{"compound": "Ba6Bi3P", "space_group": "P21/c, monoclinic", "method": "HSE06", "theoretical least direct gap [eV]": 0.97, "theoretical band gap with spin-orbit coupling [eV]": 0.64, "theoretical least direct gap with spin-orbit coupling [eV]": 0.66}
{"compound": "CsMnS2", "space_group": "C2/m", "method": "HSE06", "theoretical least direct gap [eV]": 1.42}
{"compound": "C13H8Cl4N2", "space_group": "P-1, triclinic", "method": "HSE06", "theoretical least direct gap [eV]": 3.89, "theoretical band gap with spin-orbit coupling [eV]": 3.83}
{"compound": "BaAgPuTe3", "space_group": "Cmcm, orthorhombic", "method": "HSE06", "theoretical least direct gap [eV]": 1.42}
{"compound": "KAsO2", "space_group": "Pbcm, orthorhombic", "method": "HSE06", "theoretical least direct gap [eV]": 5.21, "theoretical band gap with spin-orbit coupling [eV]": 5.13}
{"compound": "CaFeO3", "space_group": "P21/c", "method": "HSE06", "theoretical least direct gap [eV]": 1.48, "density [g/cm³]": 4.51, "energy above competing phases [meV/atom]": 73}
{"compound": "K2AgAsO4", "space_group": "I-4, tetragonal", "method": "HSE06", "theoretical least direct gap [eV]": 3.49, "theoretical band gap with spin-orbit coupling [eV]": 3.25}
{"compound": "Li3Co2CrO6", "space_group": "P-3m1, trigonal", "method": "r2SCAN+U", "theoretical least direct gap [eV]": 2.45}
{"compound": "Rb2ScInTe4", "space_group": "I-42m, tetragonal", "method": "HSE06", "theoretical least direct gap [eV]": 2.76, "theoretical band gap with spin-orbit coupling [eV]": 2.58, "theoretical least direct gap with spin-orbit coupling [eV]": 2.58}
{"compound": "FrSr(BH4)3", "space_group": "P21212, orthorhombic", "method": "HSE06", "theoretical least direct gap [eV]": 7.03, "theoretical band gap with spin-orbit coupling [eV]": 7.01, "theoretical least direct gap with spin-orbit coupling [eV]": 7.01}
{"compound": "KZn4(BO3)3", "space_group": "P2/c, monoclinic", "system": "on the r2SCAN structure", "method": "G0W0 from r2SCAN, plus r2SCAN's shift by spin-orbit coupling", "theoretical least direct gap [eV]": 5.97}
{"compound": "Fr2VBr6", "space_group": "I4/mmm", "method": "r2SCAN+U+rVV10", "theoretical least direct gap [eV]": 0.83, "theoretical band gap with spin-orbit coupling [eV]": 0.71}
{"compound": "LuYV2O8", "space_group": "I-4m2", "method": "HSE06", "theoretical least direct gap [eV]": 4.48, "theoretical band gap with spin-orbit coupling [eV]": 4.48}
{"compound": "cubic Sb2O3", "observed": "band gap 4.2 eV (senarmontite); Sb2O3 (Pccn): band gap 3.32 eV (powder, UV-Vis diffuse reflectance)", "method": "HSE06", "theoretical least direct gap [eV]": 4.34, "theoretical band gap with spin-orbit coupling [eV]": 4.03, "theoretical least direct gap with spin-orbit coupling [eV]": 4.25}
{"compound": "BaSrTiO4", "space_group": "I4mm, tetragonal", "method": "HSE06", "theoretical least direct gap [eV]": 3.59, "theoretical band gap with spin-orbit coupling [eV]": 3.42}
{"compound": "LiFeMoO4Cl", "space_group": "P21/m, monoclinic", "method": "HSE06", "theoretical least direct gap [eV]": 2.94, "density [g/cm³]": 3.47, "energy above competing phases [meV/atom]": -15}
{"compound": "TeSe2O6", "space_group": "P21/c, monoclinic", "method": "HSE06", "theoretical least direct gap [eV]": 2.98, "theoretical band gap with spin-orbit coupling [eV]": 2.71, "theoretical least direct gap with spin-orbit coupling [eV]": 2.84}
{"compound": "CsBiMgSe3", "space_group": "P21/m", "method": "HSE06", "theoretical least direct gap [eV]": 2.50, "theoretical band gap with spin-orbit coupling [eV]": 1.64, "theoretical least direct gap with spin-orbit coupling [eV]": 1.87}
{"compound": "Yb2RhOsO6", "space_group": "C2/m", "method": "HSE06", "theoretical least direct gap [eV]": 0.47}
{"compound": "β-Al2TiO5", "observed": "density 3.67 g/cm³ (orthorhombic, 298 K)", "method": "HSE06", "theoretical least direct gap [eV]": 5.10, "density [g/cm³]": 3.74, "energy above competing phases [meV/atom]": 18}
{"compound": "Ag3BiSe3", "space_group": "P-31m, trigonal", "method": "HSE06", "theoretical least direct gap [eV]": 0.98, "theoretical band gap with spin-orbit coupling [eV]": 0.53}
{"compound": "HfRuI6", "space_group": "P-31m, trigonal", "method": "HSE06", "theoretical least direct gap [eV]": 2.53, "theoretical band gap with spin-orbit coupling [eV]": 2.21, "theoretical least direct gap with spin-orbit coupling [eV]": 2.40}
{"compound": "LuBr2Cl", "space_group": "C2/m, monoclinic", "method": "HSE06", "theoretical least direct gap [eV]": 5.27, "theoretical band gap with spin-orbit coupling [eV]": 5.17}
{"compound": "Zn3MoN4", "space_group": "Pmn21, orthorhombic", "method": "HSE06", "theoretical least direct gap [eV]": 3.56}
{"compound": "OsSbSe", "space_group": "P21/c, monoclinic", "method": "HSE06", "theoretical least direct gap [eV]": 1.93}
{"compound": "C26H28CoN6O8", "space_group": "P-1", "method": "r2SCAN+rVV10", "theoretical least direct gap [eV]": 1.56}
{"compound": "CaGaSiH", "space_group": "P3m1, trigonal", "method": "HSE06", "theoretical least direct gap [eV]": 1.83, "theoretical band gap with spin-orbit coupling [eV]": 0.75}
{"compound": "C17H13BrO2Se", "space_group": "P-1", "method": "HSE06", "theoretical least direct gap [eV]": 3.68, "theoretical band gap with spin-orbit coupling [eV]": 3.36}
{"compound": "Li4AgCrCl8", "space_group": "Cmmm, orthorhombic", "method": "r2SCAN+U", "theoretical least direct gap [eV]": 1.77}
{"compound": "Cs3KCl4", "space_group": "Cmmm, orthorhombic", "method": "r2SCAN+rVV10", "theoretical least direct gap [eV]": 5.38}
{"compound": "YSbSe3", "space_group": "R-3, rhombohedral", "method": "r2SCAN+rVV10", "theoretical least direct gap [eV]": 1.43, "theoretical band gap with spin-orbit coupling [eV]": 1.14}
{"compound": "ZnAs2", "space_group": "P21/c, monoclinic", "system": "on the r2SCAN structure", "observed": "band gap 0.9 eV (298 K)", "method": "G0W0 from r2SCAN, plus r2SCAN's shift by spin-orbit coupling", "theoretical least direct gap [eV]": 0.99}